First-principles data

a-Al-Hf-O (cation ratio Al:Hf = 61:39)
functional: r²SCAN+rVV10
remark: a learned potential made the glass
density d: 6.10 g/cm^3

HfTiSbSe6 (C2/m)
functional: r²SCAN+rVV10
ρ_calc: 5.98 g/cm^3
energy relative to the most stable decomposition products: 37 meV/atom
cohesive energy Ec: 4.40 eV atom⁻¹

tetragonal Ti₅VRh₄ (P4/mmm)
functional: DFT (r2SCAN)
ρ_calc: 7.86 g/cm^3

triclinic HfMo₂O₅ (P1̄)
functional: r²SCAN+rVV10
ρ_calc: 8.40 g/cm^3
energy relative to the most stable decomposition products: 50 meV/atom
cohesive energy Ec: 6.73 eV atom⁻¹

monoclinic InGeP (Cm)
functional: DFT (PBEsol)
ρ_calc: 6.120 g/cm^3
average nearest-neighbor distance ⟨dNN⟩: 2.707 Å
lattice parameter a: 4.710 Å
length of lattice vector b: 4.709 Å
unit-cell parameter c: 5.758 Å
∠(a, c) of the conventional cell: 111.9 degrees

cubic Fe₅O₈ (P4₃32)
functional: r²SCAN+U
ρ_calc: 4.67 g/cm^3
energy relative to the most stable decomposition products: 75 meV/atom
N(EF): 0.31 per eV per atom

cubic Y₃GaC (Pm3̄m)
functional: DFT (PBEsol)
ρ_calc: 5.211 g/cm^3
average nearest-neighbor distance ⟨dNN⟩: 2.602 Å
lattice parameter a: 4.807 Å
average nearest-neighbor distance at the 2-coordinate Y site: 2.403 Å

trigonal Zn₂Al₂Se₅ (P3̄m1)
functional: HSE06+D3
ρ_calc: 4.769 g/cm^3
average nearest-neighbor distance ⟨dNN⟩: 2.435 Å
lattice parameter a: 3.822 Å
unit-cell parameter c: 15.95 Å
average nearest-neighbor distance at the 6-coordinate Zn site: 2.633 Å

monoclinic V₂MoO₅ (P2/c)
functional: r²SCAN+U
ρ_calc: 5.27 g/cm^3
energy relative to the most stable decomposition products: 15 meV/atom

tetragonal In₂GeSe (I4̄2d)
functional: DFT (r2SCAN)
ρ_calc: 5.34 g/cm^3
cohesive energy Ec: 3.14 eV atom⁻¹

cubic Hf₄C₃N (Pm3̄m)
functional: DFT (r2SCAN)
ρ_calc: 12.94 g/cm^3
energy relative to the most stable decomposition products: 2 meV/atom
cohesive energy Ec: 8.03 eV atom⁻¹
N(EF): 0.16 per eV per atom

tetragonal YMn₂B₂C (I4/mmm)
functional: DFT (r2SCAN)
ρ_calc: 5.30 g/cm^3
energy relative to the most stable decomposition products: 99 meV/atom
cohesive energy Ec: 5.48 eV atom⁻¹
N(EF): 0.33 per eV per atom

amorphous Fe81B14Co5
functional: DFT (r2SCAN)
remark: a learned potential made the glass
volumetric mass density: 7.471 g/cm^3
average CN: 12.344
bond length averaged over all bonds: 2.508 Å
formation energy: 0.067 eV atom⁻¹

orthorhombic La₃InTe₂ (Immm)
functional: DFT (r2SCAN)
ρ_calc: 6.24 g/cm^3
energy relative to the most stable decomposition products: 22 meV/atom
cohesive energy Ec: 4.56 eV atom⁻¹
N(EF): 0.29 per eV per atom

tetragonal MgVRh₂ (P4/mmm)
functional: DFT (PBEsol)
ρ_calc: 8.279 g/cm^3
average nearest-neighbor distance ⟨dNN⟩: 2.604 Å
lattice parameter a: 2.891 Å
unit-cell parameter c: 6.746 Å
average nearest-neighbor distance at the 12-coordinate V site: 2.667 Å

triclinic Fe₉O₁₀ (P1̄)
functional: r²SCAN+U
ρ_calc: 5.55 g/cm^3
energy relative to the most stable decomposition products: 42 meV/atom

a-Hf₃₄.₄Al₂.₆O₄₃.₅N₁₉.₅
functional: r²SCAN+rVV10
remark: a learned potential made the glass
density d: 9.65 g/cm^3

trigonal InZrS₃ (P3̄m1)
functional: rev-vdW-DF2
ρ_calc: 4.19 g/cm^3
energy relative to the most stable decomposition products: 25 meV/atom

orthorhombic CuInSTe (I2₁2₁2₁)
functional: DFT (r2SCAN)
ρ_calc: 5.496 g/cm^3
average nearest-neighbor distance ⟨dNN⟩: 2.450 Å
lattice parameter a: 5.865 Å
length of lattice vector b: 5.912 Å
unit-cell parameter c: 11.78 Å
average nearest-neighbor distance at the 4-coordinate In site: 2.663 Å

Zr5Pt3 (P63/mcm)
functional: DFT (r2SCAN)
ρ_calc: 10.86 g/cm^3
energy relative to the most stable decomposition products: 16 meV/atom
cohesive energy Ec: 6.59 eV atom⁻¹
N(EF): 0.97 per eV per atom

hexagonal Sc₅Sn₃ (P6₃/mcm)
functional: DFT (r2SCAN)
ρ_calc: 5.136 g/cm^3
average nearest-neighbor distance ⟨dNN⟩: 2.925 Å
lattice parameter a: 8.432 Å
unit-cell parameter c: 6.100 Å
average nearest-neighbor distance at the 11-coordinate Sn site: 3.151 Å
experiment: a = 8.35, c = 6.055 Å (diffraction)